Calculated properties

Crystal, Space group, Case, Functional, Remark, Result, observed
TiAs, P4/nmm, -, HISS, -, mean atomic volume 16.7 Å³/atom, -
Ir2WAl, P4/mmm, -, r²SCAN, -, interband part of Im ε(ω) at a photon energy of 0.5 eV 14; interband part of Im ε(ω) at a photon energy of 0.75 eV 12; interband part of Im ε(ω) at a photon energy of 1 eV 12; interband part of Im ε(ω) at a photon energy of 1.25 eV 18; interband part of Im ε(ω) at a photon energy of 1.5 eV 20; interband part of Im ε(ω) at a photon energy of 2 eV 23, -
AgCuAl2S4, I-42m, -, PET-OMat-S+D3(BJ) (machine-learned potential), -, frequency of the lowest Γ-point optical mode (negative values denote imaginary frequencies) 61.94 cm^-1; mean phonon thermal conductivity κph at a temperature of 300 K 2.264 W/mK; κ_lat ⊥ c at 300 K 2.894 W/mK; c-axis phonon thermal conductivity κph at T = 300 K 1.006 W/mK; average lattice thermal conductivity of the isotopically pure crystal at 300 K 2.272 W/mK, -
Cd2CuP2O8 (001) surface, "P-1, No. 2", 19.5 Å thick layer, HSE, -, E_vac − E_CBM 3.87 eV, -
SrNiPt2Ga4, "R-3m, No. 166", -, r²SCAN, -, N(EF) with SOC 0.32 per eV per atom, -
Cr2MoVN4, "P3m1, No. 156", "+2.4% biaxial strain parallel to (0001), zero out-of-plane strain", GGA-PBEsol, -, frequency of the lowest Γ-point optical mode (negative values denote imaginary frequencies) 149.7 cm^-1, -
MgIrCu, "Imma, No. 74", -, r²SCAN, -, free-carrier plasma energy without interband screening 4.68 eV; lowest unscreened intraband plasma energy over electric-field directions 3.72 eV; energy of the lowest plasmon mode 17.12 eV; −ε1/ε2 at 633 nm 0.22; solar energy absorption of an opaque layer 38 %; luminous transmittance T_lum for a 10 nm thin film 26 %, -
Lu2MoO6, "I-42m, No. 121", -, r²SCAN, -, elastic shear modulus 48.4 GPa; tensile modulus 130 GPa; Poisson ratio (ν) 0.35; crystal density 7.42 g/cm3; K 143 GPa; universal anisotropy index A^U 1.0, -
o-ZrRuP, -, -, r²SCAN, "metallic, and in good metals electrons carry most of the heat", B/G ratio 1.92; longitudinal acoustic velocity 6.80 km/s; transverse elastic wave velocity vt 3.77 km/s; vm 4.20 km/s; Debye temperature (ΘD) 504 K; glass limit of κ_lat 1.3 W/mK, "Debye temperature 454 K (calorimetric, low-temperature specific heat)"
ThCu3 (001) surface, "Pmmn, No. 59", slab: large, r²SCAN, -, Ead of F using r²SCAN -2.913 eV, -
Ba2Au3Sn4Ge, "P-4m2, No. 115", -, r²SCAN, -, free-carrier plasma energy without interband screening 3.67 eV; lowest unscreened intraband plasma energy over electric-field directions 2.17 eV; energy of the lowest plasmon mode 11.26 eV; −ε1/ε2 at 633 nm 0.07; solar energy absorption of an opaque layer 39 %; luminous transmittance T_lum for a 10 nm thin film 26 %, -
MoRuAl4, Cmmm, "(010) surface, 4.2 Å film", PET-OMAD-S (machine-learned potential), -, surface energy σ 1.42 J m⁻², -
ZrAsS, "Immm, No. 71", -, r²SCAN, -, maximum ρλ over the transport axes 181 ×10⁻¹⁶ Ω m², -
CuMg2InTe4, "I-42m, No. 121", -, r²SCAN, -, magnetization M 0.00 μB per atom, -
CdAlIO6, "P-31c, No. 163", -, r²SCAN, -, size of the O NMR quadrupolar coupling CQ 8.53 MHz; frequency of the uppermost O NQR line 2.46 MHz, -
Ba2BiCl, R-3m, -, r²SCAN+rVV10, -, size of the Bi NMR quadrupolar coupling CQ 180 MHz; frequency of the uppermost Bi NQR line 30.0 MHz; main component Vzz of the EFG tensor at Cl -3.13 ×10²¹ V/m²; EFG asymmetry (Cl) 0.00; size of the Cl NMR quadrupolar coupling CQ 6.18 MHz; frequency of the uppermost Cl NQR line 3.09 MHz, -
RbCO2N4, "C2/c, No. 15", -, r²SCAN, -, Fröhlich coupling constant α for electrons 15.3; mean LO phonon frequency ωLO 23 meV, -
Ba2TaNbO6, "Fm-3m, No. 225", -, r²SCAN, -, enthalpy of formation -3.14 eV atom⁻¹, -
NiPt, "P-1, No. 2", -, HSE, -, computed Eg 0.00 eV, "Pt0.5Ni0.5 (alloy, disordered fcc, Fm-3m): band gap 0 eV (a metal, no gap)"
Mg2NiN2, "C2/m, No. 12", +1.5% (001) biaxial strain, HSE, -, mean atomic volume 12.4 Å³/atom, -
"melt-quenched amorphous Si–Al–O–N (24.1 at.% Si, 12.4 at.% Al, 56.5 at.% O and 7 at.% N)", -, -, r²SCAN+rVV10, a learned potential made the glass, "Cahill–Pohl κ_min at 300 K 1.2 W/mK; κ_min (Cahill-Pohl, high-T limit) 1.4 W/mK; longitudinal sound speed cL 6.67 km/s; transverse sound velocity vt 3.90 km/s", -
Ti6Zn5In, P4/mmm, -, r²SCAN, -, mean atomic volume 15.8 Å³/atom, -
SrLa2Ta2N6, "I4/mmm, No. 139", mobile holes (h⁺), HSE06 with spin–orbit coupling, -, thermoelectric power (TEP) at 600 K with doping of 1e+18 per cubic centimetre 597 μV K⁻¹; thermoelectric power (TEP) at 600 K with doping of 1e+19 per cubic centimetre 403 μV K⁻¹; thermoelectric power (TEP) at 600 K with doping of 1e+20 per cubic centimetre 212 μV K⁻¹; thermoelectric power (TEP) at 600 K with doping of 1e+21 per cubic centimetre 68 μV K⁻¹, -
PtRuNi2Si2, P4mm, -, PBEsol+SOC, -, computed Eg 0.00 eV, -
Pm-3m ScPt3 (110) on a Cmc2_1 Bi2GeO5 (110) substrate, -, -, r²SCAN+rVV10 with HSE06 band edges, this method failed a lab check: a barrier's change between two metals on one substrate, Schottky barrier to the conduction band 0.816 eV; Schottky barrier to the valence band 2.72 eV, -
Tl4GeSe4, "C2/c, No. 15", -, r²SCAN+rVV10, -, conduction-band density-of-states effective mass 0.48 m_0; conduction-band effective DOS at 300 K 8.3e+18 cm^-3; CB1–CB2 separation 0.21 eV; hole effective mass 0.71 m_0; valence band DOS mass 0.64 m_0; valence-band effective DOS at 300 K 1.3e+19 cm^-3, -
MoRh6Zn5, "Cmmm, No. 65", -, r²SCAN, -, enthalpy of formation -0.43 eV atom⁻¹, -
C9H5N3, "P2_1/c, No. 14", "carbon-site vacancy, 4e (0.17, 0.23, 0.48), μi from equilibrium with the host's decomposition phases", r²SCAN+rVV10 with HSE06 band edges, -, midgap formation energy 0.14 eV, -
Cd2Al2Se3Te2, "P-3m1, No. 164", -3% (0001) biaxial strain, HSE06+D3, -, mean atomic volume 26.2 Å³/atom, -
CrRh2Te4, "C2/m, No. 12", -, r²SCAN, -, Te 5p electron count per atom (filled states) 4.2; Te 5p-band center vs. EF (occupied states) -3.87 eV, -
celestine (SrSO4), -, "carbon replacing oxygen, direct coordinates 0.41 0.25 0.91, Wyckoff symbol 4c", HSE, -, ε(2+/0) − Ev 2.94 eV; Ec − ε(2+/0) 5.15 eV; ε(0/1-) − Ev 4.69 eV; Ec − ε(0/1-) 3.41 eV; ε(1-/2-) − Ev 4.76 eV; Ec − ε(1-/2-) 3.34 eV, -
monoclinic Li2Co(SO4)2, -, for T = 600 K, r²SCAN+U, -, κph 1.7 W/mK; lattice thermal conductivity κ_pure of isotopically pure material 1.7 W/mK; polycrystalline lattice thermal conductivity (100 nm grain size) 1.6 W/mK; lattice thermal diffusivity 0.56 mm²/s; constant-volume volumetric heat capacity ρc_v 3.08 MJ/(m³ K); heat-capacity-weighted anharmonic linewidth (% of frequency) 6.3, -